DFT results

Task: estimate the DFT-r2SCAN result for Tb<sub>2</sub>Ti<sub>3</sub>Si<sub>4</sub> in P4<sub>1</sub>2<sub>1</sub>2.
Answer: mean atomic volume 18.0 A^3/atom
When it is measured, the volume is 17.55 Å³/atom (diffraction).